Calculated properties

Compound & Symmetry & Case & Functional & Remark & Result & experimental value \\
\hline
GaIn2Al5Sb4As4 & #1 & - & DFT (LDA) & doubtful: it includes the strain energy of another functional's geometry & formation energy -0.06 eV per atom & - \\
TaBa2Li3N4 & #15 & - & DFT-r2SCAN & - & strongest infrared line 657 cm-1; strongest infrared line's intensity 1912 km/mol; total infrared intensity 8643 km/mol; highest polar longitudinal frequency 839 cm-1 & - \\
PbLi2KF8 & #2 & - & DFT-r2SCAN & - & net spin moment (with spin-orbit coupling) 1.00 μB per formula unit & - \\
Sr2ZnNbO6 & C2/m & - & DFT-r2SCAN & - & mean Bader basin volume (Sr) 15.9 Å³; mean Bader basin volume (Zn) 7.8 Å³; mean Bader basin volume (Nb) 8.7 Å³; mean Bader basin volume (O) 12.9 Å³ & - \\
half-Heusler AlLiGe & - & - & DFT-r2SCAN & - & electron density of states mass 0.62 m_e; effective density of conduction states at 300 K 1.2e+19 per cm³; distance to the next conduction band 1.06 eV; hole mass 0.23 m_e; hole density of states mass 1.0 m_e; effective density of valence states at 300 K 2.6e+19 per cm³ & - \\
NdCsS2 & #194 & - & r²SCAN+rVV10 & - & mean phonon frequency (Cs) 66 cm-1; mean phonon frequency (Nd) 110 cm-1; mean phonon frequency (S) 206 cm-1 & - \\
UGe2 & #65 & ε_biax = +4.5% in the (100) plane & SOGGA11 & - & density of states within about 0.2 eV of the Fermi level 1.731 states/eV per atom; spin polarisation near the Fermi level 60.84 %; largest spin moment on one atom 1.649 μB & unstrained UGe2 (orthorhombic, Cmmm): ordered moment 1.4 μB (for U, quoted from earlier experiment) \\
Cd3Zn2S4Se & R3m & -1% uniaxial strain along [11-20] & DFT-HSE06 & - & lowest optical phonon at the zone centre (negative if imaginary) 28.92 cm⁻¹ & - \\
TaTi2SiC4 & P3m1 & -2.4% uniaxial strain along [0001], other dimensions held & DFT-HSE06 & - & lowest optical phonon at the zone centre (negative if imaginary) 85.24 cm⁻¹ & - \\
6H-SiC & P63mc & +0.8% biaxial strain in the (0001) plane & DFT-PBEsol & without LO-TO splitting & highest zone-center phonon frequency 923 cm⁻¹ & unstrained SiC (3-layer polytype, F-43m): highest zone-centre phonon 795 cm⁻¹ (Raman) \\
Fe2(SO4)3 & R-3 & - & r²SCAN+U & - & nearest neighbours (S–O) 1.47 Å; nearest neighbours (Fe–O) 1.99 Å & - \\
non-crystalline O66.67Zr33.33 & - & O vacancy (VO), site mean, ε_F = ε_VBM, chemical potential taken from the total energy of the O2 molecule & DFT-r2SCAN & the same calculation in HSE06 failed its lab check; a learned potential made the glass & formation energy (charge +2) -1.02 eV; formation energy (charge +1) 2.37 eV; formation energy (charge -1) 9.70 eV; formation energy (charge -2) 13.67 eV & - \\
HgPb2Se3 & #160 & - & r²SCAN+rVV10 & - & volume 29.5 Å³ per atom & - \\
Zn6IrRh5 & #65 & - & DFT-r2SCAN & - & plasma frequency 6.85 eV; rms Fermi velocity 7.19 ×10⁵ m/s; resistivity times mean free path 7.93 ×10⁻¹⁶ Ω m²; lowest plasma frequency 6.64 eV; highest plasma frequency 7.09 eV; resistivity times mean free path along best axis 7.50 ×10⁻¹⁶ Ω m² & - \\
Ni2BaS4 & #11 & - & DFT-r2SCAN & - & bulk over shear modulus 2.09; longitudinal sound speed 4.53 km/s; transverse sound speed 2.45 km/s; mean sound speed 2.73 km/s; Debye temperature 298 K; minimum lattice thermal conductivity 0.70 W/(m K) & - \\
SrHI & - & ultrathin sheet & r²SCAN+rVV10 & - & calculated widest gap near the Fermi level 4.436 eV; calculated gap between filled and empty levels 4.436 eV & - \\
GaFe6Sc12 & #204 & - & DFT-r2SCAN & - & plasma frequency 1.68 eV; rms Fermi velocity 1.51 ×10⁵ m/s; resistivity times mean free path 28.6 ×10⁻¹⁶ Ω m²; spin polarisation of current 15 % & - \\
Ba2SiS4 & #40 & at the lattice parameters of Sr2SiS4 & PET-OMAD-S (machine-learned potential) & - & lowest optical phonon at the zone centre (negative if imaginary) 30.18 cm⁻¹ & - \\
ZnLuRbS3 & #63 & - & r²SCAN+rVV10 & - & electron mass (along a) 0.28 m_e; electron mass (along c) 1.3 m_e; electron mass (along b) 1.4 m_e & - \\
MgSiAsP & #24 & evaluated at temperature T = 600 K & DFT-r2SCAN & - & lattice thermal conductivity 7.9 W/(m K); isotopically pure lattice thermal conductivity 7.9 W/(m K); lattice thermal conductivity in 100 nm grains 4.3 W/(m K); lattice thermal diffusivity 4.4 mm²/s; isochoric heat capacity 1.80 MJ/(m³ K); heat capacity weighted anharmonic linewidth percent of frequency 1.4 & - \\
MgTe & #136 & - & r²SCAN+rVV10 & - & energy above hull 38 meV/atom; cohesive energy 3.15 eV/atom; density 3.63 g/cm³; formation energy with spin-orbit coupling -0.982 eV/atom & MgTe (phase not stated): cohesive energy 2.86 eV per atom (heats of formation), formation enthalpy -50 kcal/mol (298 K); MgTe (wurtzite, P63mc): density 3.85 g/cm³ \\
PdMoTi2 & #225 & - & DFT-r2SCAN & - & volume 15.4 Å³ per atom & - \\
Sc3PuS6 & P21/m & - & DFT-r2SCAN & - & hole mass (along b) 2.4 m_e; hole mass (at 12° from the normal to the bc plane) 37 m_e & - \\
TiAs2O7 & C2/c & interstitial Ti, in the growth that favours it most & r²SCAN with HSE06 band edges & further charges may be stable & formation energy with Fermi level at valence band top (charge +4) -7.84 eV; formation energy with Fermi level at valence band top (charge +3) -5.48 eV & - \\
CaPdSn & P-62m & - & DFT-r2SCAN & - & states at the Fermi level per eV per atom of its element (Ca 3d) 0.35; states at the Fermi level per eV per atom of its element (Pd 4d) 0.17; states at the Fermi level per eV per atom of its element (Sn 5s) 0.028; states at the Fermi level per eV per atom of its element (Sn 5p) 0.55 & - \\
AgSb2Te3 & Immm & - & r²SCAN+rVV10 & - & states at Fermi level with spin-orbit coupling 0.39 per eV per atom & - \\
Ag2ErTbSe4 & #35 & - & DFT-r2SCAN & - & mean electron effective mass 0.45 electron masses & - \\
ordered Mg0.75Cd0.25S & #215 & -0.75% [001] uniaxial strain & DFT (LDA) & - & energy relative to the unstrained cell 0.122 meV/atom; uniaxial stress, positive in tension -0.228 GPa & - \\
AcCo2O6 & C2/m & - & r²SCAN+U & - & electrons per atom (filled shells, Co 3d) 6.8; band centre from the valence band top (filled shells, Co 3d) -3.81 eV; electrons per atom (filled shells, Ac 6d) 0.9; band centre from the valence band top (filled shells, Ac 6d) -3.03 eV; electrons per atom (filled shells, Ac 5f) 0.4; band centre from the valence band top (filled shells, Ac 5f) -2.40 eV & - \\
rock-salt ScSe & - & B substituting for Se (BSe), substituted fraction x = 1/16 & PET-OMat-S (machine-learned potential) & - & substitution energy 1.03 eV & - \\
AlRhCaSi2 & #119 & - & DFT-r2SCAN & - & unscreened plasma energy of free electrons 4.09 eV; least unscreened plasma energy over polarisations 3.29 eV; lowest plasmon 17.00 eV; sunlight absorbed by an opaque piece 49 %; daylight through a 10 nm film 27 %; width of hyperbolic range 0.00 eV & - \\
FeTaGe & #62 & - & r²SCAN + spin-orbit coupling & - & orbital moments (spins along b, Fe) 0.142 μB; orbital moments (spins along a, Fe) 0.126 μB & - \\